First-principles data

Calculations on B2 Mg1 O6 Sr2 (C2/m) with DFT-r2SCAN yield an isochoric specific heat at 298 K of 0.584 J/(g K). With DFT-r2SCAN, we obtain for Ba1 Zn2 (C2/m) a permittivity at 633 nm (ε1) of -3.0 and a permittivity at 633 nm (ε2) of 14. Calculations on Ge2 Ho2 Os1 (C2/m) with DFT-r2SCAN yield an elastic constant (C11) of 185 GPa, an elastic constant (C12) of 77.8 GPa, an elastic constant (C13) of 61.5 GPa, an elastic constant (C22) of 207 GPa, an elastic constant (C23) of 73.7 GPa and an elastic constant (C33) of 207 GPa. With r2SCAN+rVV10, we obtain for Cl6 H8 N2 Pd1 (P21/c) a shear modulus of 10.4 GPa, a Young's modulus of 26.5 GPa, a Poisson ratio of 0.28, a density of 2.57 g/cm³, a hydrostatic bulk modulus of 19.8 GPa and a universal anisotropy index of 0.57. Measurements on Cl6 H8 N2 Pd1 (I1_1 cubic, Fm-3m) find a density of 2.418 g/cm³. Calculations on a dilute solid solution of antimony in Nb3 Si2 (P4/mbm) with DFT-r2SCAN (remark: it replaces Nb; with a chemical potential of -1.0 eV for the replaced atom) yield a heat of solution from its element of 2.05 eV. Calculations on V_Te in Ba1 O9 Te1 W2 (P21) (defect formation energy minimized over growth conditions) with r2SCAN with HSE06 band edges yield a formation energy with Fermi level in mid gap of 4.24 eV. Calculations on a randomly mixed alloy of BiFe0.5Al0.5O3 (R3c) with r2SCAN+U yield a mean sizes of spin moments in atomic spheres (Fe) of 3.90 μB and a mean sizes of spin moments in atomic spheres (O) of 0.06 μB. With SCAN, we obtain for MoB-type WB an isotropic shear modulus of 206 GPa, an isotropic Young's modulus of 522 GPa, an isotropic Poisson's ratio of 0.263, an elastic constant C11 of 597 GPa, an elastic constant C12 of 252 GPa and an elastic constant C13 of 249 GPa. When WB (β, orthorhombic Bf CrB-type, Cmcm) is measured, the Young's modulus is 608 GPa. Calculations on ZrCoIn (P-62m) with DFT-r2SCAN yield an electrons per atom (filled shells, Zr 4d) of 3.1, a band centre from the Fermi level (filled shells, Zr 4d) of -1.90 eV, an electrons per atom (filled shells, Co 3d) of 7.8, a band centre from the Fermi level (filled shells, Co 3d) of -1.78 eV, an electrons per atom (filled shells, In 5s) of 1.1 and a band centre from the Fermi level (filled shells, In 5s) of -6.17 eV. Calculations on Sc3MnGa2 (Cmmm) with DFT-r2SCAN yield a volume of 19 Å³/atom. With r2SCAN+rVV10 with HSE06 band edges, we obtain for Fm-3m Ag(110) on Fd-3m ZnAl2O4(110) (remark: this method failed a lab check: a barrier's change between two metals on one substrate) an electron barrier of 2.02 eV and a hole barrier of 4.01 eV. With r2SCAN+U, we obtain for Ag1 Br6 Ce1 Cs2 (Fm-3m) an electrons per atom (filled shells, Cs 5p) of 6.0, a band centre from the valence band top (filled shells, Cs 5p) of -8.13 eV, an electrons per atom (filled shells, Ag 4d) of 9.9, a band centre from the valence band top (filled shells, Ag 4d) of -2.59 eV, an electrons per atom (filled shells, Ce 5d) of 1.7 and an electrons per atom (filled shells, Ce 4f) of 1.2. With DFT (LDA), we obtain for Co2 Fe1 Sn1 (P4/mmm) (under biaxial strain of +1.6% in the (001) plane) a net moment of 1.3 μB/atom. Experimentally, Co2 Fe1 Sn1 (Fm-3m) has a saturation moment per atom of 1.295 μB (film, 5 K, magnetometry). With optB88-vdW, we obtain for NaLi2AgI4 (I-42m) a volume of 37 Å³/atom. Calculations on HfSe3(10-1)/Mg3P2O8(011) with r2SCAN+rVV10 yield a work of separation of 0.35 J/m², a shortest distance across of 2.22 Å and an interface dipole of -0.03 eV. With r2SCAN with spin–orbit coupling, we obtain for Bi1 I6 Tl1 V1 (P312) an orbital moments (spins along [0 −0.03 1], V) of 0.002 μB, an orbital moments (spins along [0 −0.03 1], I) of 0.003 μB, an orbital moments (spins along [210], V) of 0.004 μB and an orbital moments (spins along [210], I) of 0.002 μB. Calculations on La3 Pt2 Ru1 (P4/mmm) with DFT-r2SCAN yield a states at the Fermi level of 0.45 per eV per atom. Calculations on a (11-22)-oriented surface of Ag1 Ga1 Sr1 (P-6m2) (terminated by a half-occupied layer of Ag1 Ga1 Sr1 over Ag1 Ga1 Sr1) with DFT-r2SCAN yield a work function of 2.9 eV. Calculations on melt-quenched amorphous W76Zr24 with DFT-r2SCAN (remark: a learned potential made the glass; some cells are partly ordered) yield a harmonic heat capacity (500 K) of 0.152 J/(g K) and a harmonic heat capacity (600 K) of 0.153 J/(g K). Calculations on CrVO4-type InVO4 with vdW-DF-cx yield an isotropic shear modulus of 41.7 GPa, an isotropic Young's modulus of 107 GPa, an isotropic Poisson's ratio of 0.278, an elastic constant C11 of 200 GPa, an elastic constant C12 of 62.6 GPa and an elastic constant C13 of 72.3 GPa. With DFT-r2SCAN, we obtain for Bi1 O8 V2 Y1 (I-4m2) a mean longitudinal polar phonon of 52 meV. Calculations on a (100)-oriented surface of Se2 Si1 (P21/c) (terminated by Se over Se and Si, from the bulk band edges) with r2SCAN+rVV10 yield a surface electron affinity of 3.6 eV. Calculations on CaGeCl4 (C2/m) (on the lattice of CaSnCl4) with DFT (LDA) yield a hole mass (harmonic mean over directions) of 1.290 m_e. Calculations on Ag2 Ge1 S1 Se2 (Cmc21) with r2SCAN with spin–orbit coupling (remark: The undoped crystal's own electrons and holes change the coefficient by 10 μV/K or more up to 10¹⁸ per cm³ at 600 K and up to 10¹⁹ at 900 K, and the second set's often at heavier doping and lower temperature too. Those values, of which some even have their sign reversed, hang on the gap, and on giving electrons and holes the same relaxation time. r2SCAN usually makes a gap too narrow. HSE06 gives these bands a gap of 1.05 eV) yield a undoped Seebeck coefficient (300 K) of -620 μV/K, a undoped Seebeck coefficient (600 K) of -314 μV/K and a undoped Seebeck coefficient (900 K) of -212 μV/K.